compound, symmetry, case, theory, volume [Å³ per atom], measured
CrNi₂H₂, "P3̄m1, no. 164", non-spin-polarized, r²SCAN, 7.2, -
CuAu₃, "Pmmn, no. 59", -, r²SCAN, 16.2, CuAu3 (Pm-3m): volume 15.58 Å³/atom (diffraction)
InNbS₂, "R3̄m, no. 166", -, r²SCAN, 21.5, -
L12 Ni3Ge, Pm-3m, +2.4% uniaxial strain along [111], GGA-PBE, 11.6, -